Computed values

Formula & Space group & System & Method & V/N [Å^3/atom] & experiment \\
\hline
La3GaO6 & Cmc21 & no spin & r²SCAN & 15.8 & - \\
KNbO3 & Amm2 & +1.6% biaxial strain in the (010) plane & optB88-vdW & 13.6 & unstrained KNbO3 (Amm2): volume 12.94 Å³/atom (diffraction) \\